DFT results

| formula | space group | system | theory | remark | result | experiment |
|---|---|---|---|---|---|---|
| InLuN2(10-14) surface | R-3m | - | r2SCAN+rVV10 | - | surface ionization potential 4.0 eV | - |
| BaB2Se6 | Cmce | conduction electrons | HSE06 with spin–orbit coupling | - | thermopower S with 1e+18 carriers/cm³ at 600 K -696 μV/K; thermopower S with 1e+19 carriers/cm³ at 600 K -498 μV/K; thermopower S with 1e+20 carriers/cm³ at 600 K -301 μV/K; thermopower S with 1e+21 carriers/cm³ at 600 K -119 μV/K | - |
| PtMo2W | P42/mmc | - | PBEsol+DMFT | - | largest screened d-shell local moment in the paramagnetic phase 0.133 μ_B; largest instantaneous d-shell magnetic moment 1.772 μ_B; quasiparticle mass enhancement factor m*/mb 1.079 | - |
| TlRbGeCl5Br | Imm2 | - | DFT-PBEsol | - | average ε∞ 3.774; direction-averaged n(0) 1.943 | - |
| YbNaF4 | P1 | - | DFT-r2SCAN | - | convex hull distance ΔE_hull 5 meV/atom; atomization energy per atom 4.88 eV per atom; volumetric mass density 6.46 g/cm³; formation energy E_f calculated with spin–orbit coupling (SOC) -3.794 eV per atom | YbNaF4 (alloy, P-6): formation enthalpy -2253 kJ/mol, or -3.891 eV/atom (298 K, oxide melt solution calorimetry) |
| Na4MgS6C6N6 | P-31c | - | DFT-r2SCAN | - | convex hull distance ΔE_hull 93 meV/atom; atomization energy per atom 4.68 eV per atom; volumetric mass density 1.74 g/cm³ | - |
| InPdCa | Pnma | - | DFT-r2SCAN | - | mean atomic volume 23 Å³/atom | - |
| YMnNi4 | Cmmm | - | DFT-r2SCAN | - | second-order elastic constant C11 238 GPa; second-order elastic constant C12 99.0 GPa; second-order elastic constant C13 99.1 GPa; second-order elastic constant C22 227 GPa; second-order elastic constant C23 80.1 GPa; second-order elastic constant C33 278 GPa | - |
| InAuCuMg | F-43m | - | DFT-r2SCAN | - | interband ε2 at 3 eV 7.1; interband ε2 at 5 eV 3.2 | - |
| CsCeCo2F8 | R-3 | - | DFT-HSE06 | - | calculated band gap Eg 4.0 eV | - |
| Al4PdIrNi2 | R-3m | - | DFT-r2SCAN | metallic, and in good metals electrons carry most of the heat | Pugh's ductility index (B/G) 2.54; speed of sound (longitudinal) 5.84 km s⁻¹; S-wave velocity VS 2.97 km s⁻¹; Debye-averaged speed of sound 3.33 km s⁻¹; Debye temperature 422 K; amorphous limit of the lattice thermal conductivity 1.2 W/m·K | - |
| junction between SrSnO3 and KSb0.75Nb0.25O3 (substrate: SrSnO3(001)) | - | - | a dielectric-dependent hybrid with spin–orbit coupling | this method failed a lab check: barrier for electrons | conduction band offset (KSb0.75Nb0.25O3 relative to SrSnO3) -1.382 eV | - |
| Cu2AgSbTe4 | I-42m | - | r2SCAN+rVV10 | - | elastic shear modulus 18 GPa; modulus of elasticity 47 GPa | - |
| Mg2Mn3O7 | P-1 | - | DFT-r2SCAN | - | mean atomic volume 11 Å³/atom | - |
| C4Br6 | C2/m | - | MACE-MPA-0+D3(BJ) (machine-learned potential) | doubtful: it relaxed to a cell whose proportions differ from the given one's by over 8% | heat of formation 0.2 eV per atom | - |
| La5Sb3Br | P63/mcm | - | r2SCAN+rVV10 | - | mean atomic volume 30 Å³/atom | - |